Zn2Sn2AsP3 (space group C2) by r2SCAN -> stiffness coefficient c44 54.0 GPa, stiffness coefficient c55 37.6 GPa, stiffness coefficient c66 54.2 GPa, stiffness coefficient c15 -12.2 GPa, stiffness coefficient c25 0.0 GPa, stiffness coefficient c35 13.1 GPa
B2 HoRh(100)/orthorhombic SrBi2Ta2O9(100) Schottky contact by r2SCAN+rVV10 with HSE06 band edges (remark: this method failed a lab check: a barrier's change between two metals on one substrate; 4f levels left out) -> φ_Bn 0.162 eV, φ_Bp 3.57 eV
KSc2F7 (space group Cmmm, no. 65), native F interstitial by DD-RSH-CAM -> (+1/0) donor level above the valence band 2.27 eV, (+1/0) donor level below the conduction band 10.66 eV, (0/-1) acceptor level above the valence band 4.82 eV, (0/-1) acceptor level below the conduction band 8.10 eV
RbPaS3 (space group Pm-3m, no. 221), H in an interstitial position by HSE06 -> (+1/0) donor level above the valence band 1.53 eV, (+1/0) donor level below the conduction band 0.59 eV, (0/-1) acceptor level above the valence band 1.82 eV, (0/-1) acceptor level below the conduction band 0.30 eV
NaAsS2 (space group P2_1/c, no. 14) by PBE -> theoretical direct band gap 1.32 eV; vs expt.: band gap 2.23 eV
SrMgNiZn2 (space group Imm2, no. 44) by r2SCAN -> theoretical band gap 0.00 eV
zinc-blende GaAs, Cu substitutional on Ga paired with a C substitutional on As by HSE06 (remark: C_As–Cu_Ga(0) may not be converged) -> E_b (positive = bound) for C_{As}′ + Cu_{Ga}^× + h⁺ ⇌ (C_{As}-Cu_{Ga})^× -0.26 eV
SnTaO3 (space group C2, no. 5), temperature: 300 K by r2SCAN -> 50% quantile of the κ_L-weighted phonon frequency distribution for a 100 nm grain size 58 cm⁻¹, 90% quantile of the κ_L-weighted phonon frequency distribution for a 100 nm grain size 223 cm⁻¹
V4AlC2As (space group P-6m2, no. 187) by r2SCAN -> shear modulus 135 GPa, Young's modulus (Y) 329 GPa, transverse contraction ratio 0.22, ρ_calc 5.78 g/cm³, K 194 GPa, universal anisotropic index 0.21
TlCdCl2F (space group P2_1/m, no. 11) by r2SCAN+rVV10 -> E_above_hull 42 meV per atom, cohesive energy 3.09 eV per atom, ρ_calc 5.59 g/cm³, formation energy with SOC -1.610 eV per atom
CuSnP (space group P6_3/mmc, no. 194) by r2SCAN+rVV10 -> ρ_calc 6.34 g/cm³, energy above the convex hull of competing phases 168 meV per atom, cohesive energy 3.65 eV per atom, DOS at the Fermi level 0.25 per eV per atom
CaLaGa4 (space group Immm) by r2SCAN -> Ga 4p electron count per atom (filled states) 2.4, E_F-referenced center of mass of the occupied Ga 4p partial DOS -2.35 eV
SrPb5Te6 (space group C2/m, no. 12), lattice fixed to that of SrCa5Te6 by PBEsol -> lowest zone-center optical phonon frequency (negative if imaginary) 33.34 cm⁻¹
Mg4CdZnS6 (space group P2/m, no. 10), P = 2 GPa by r2SCAN -> volume 17.5 Å³ per atom
CuBe2GaS4 (space group I-42m, no. 121), CB electrons by r2SCAN with spin–orbit coupling -> Seebeck coefficient S at T = 600 K and doping concentration 1e+18 cm⁻³ -571 μV/K, Seebeck coefficient S at T = 600 K and doping concentration 1e+19 cm⁻³ -377 μV/K, Seebeck coefficient S at T = 600 K and doping concentration 1e+20 cm⁻³ -210 μV/K, Seebeck coefficient S at T = 600 K and doping concentration 1e+21 cm⁻³ -96 μV/K
UHBr6 (space group P-1, no. 2) by r2SCAN+rVV10 -> m_e* along a 8.9 m0
Ge5S4Te (space group C2/m, no. 12) by PET-OMAD-S (machine-learned potential) -> incompressibility 58 GPa
La6WO12 (space group R-3, no. 148), Cl substitutional on O, 18f lattice site located at 0.04, 0.86, 0.89 by r2SCAN with HSE06 band edges -> emission FWHM at 300 K for hole capture in charge state 0 0.66 eV
Sb2Se2S (space group R-3m, no. 166) by r2SCAN+rVV10 -> mean phonon frequency 119 cm⁻¹, Debye temperature θ_D from the average phonon frequency 228 K, maximum phonon gap width Δω_max 17 cm⁻¹, phonon zero-point energy E_ZP 22.1 meV per atom, heat capacity per unit mass at constant volume and 298 K 0.279 kJ/(kg K)
corundum-type In2O3 (space group R-3c), (0001) surface, ending in In over 3 O, from the bulk band edges by r2SCAN -> surface IP 6.66 eV; vs expt.: In2O3 (Ia-3): surface ionisation energy 8.15 eV
GaAs0.625P0.25Sb0.125/In0.3125Al0.6875P0.875Sb0.125 on GaAs(001) by HSE06 with spin–orbit coupling -> CBO (In0.3125Al0.6875P0.875Sb0.125 − GaAs0.625P0.25Sb0.125) -0.049 eV, VBO (GaAs0.625P0.25Sb0.125 − In0.3125Al0.6875P0.875Sb0.125) 0.491 eV, theoretical E_g(GaAs0.625P0.25Sb0.125) 1.327 eV, theoretical E_g(In0.3125Al0.6875P0.875Sb0.125) 1.769 eV
Rb2BaBi2O7 (space group I4/mmm) by r2SCAN -> Rb 4p electron count per atom (filled states) 6.0, E_F-referenced center of mass of the occupied Rb 4p partial DOS -8.86 eV, Ba 5p electron count per atom (filled states) 5.9, E_F-referenced center of mass of the occupied Ba 5p partial DOS -9.95 eV, Bi 6s electron count per atom (filled states) 1.0, E_F-referenced center of mass of the occupied Bi 6s partial DOS -8.57 eV
Ca2V3O8 (space group C2/m, no. 12), (001) biaxial strain, ε = -1.5% by SevenNet-l3i5 (machine-learned potential) -> strain energy per atom 2.703 meV per atom, mean in-plane stress (negative in compression) -2.313 GPa
AgCu2PS4 (space group I-42m, no. 121), CB electrons by r2SCAN with spin–orbit coupling -> maximum power factor divided by relaxation time at 300 K 8.8 ×10¹⁰ W/(m K² s), maximum power factor divided by relaxation time at 600 K 26 ×10¹⁰ W/(m K² s), maximum power factor divided by relaxation time at 900 K 43 ×10¹⁰ W/(m K² s)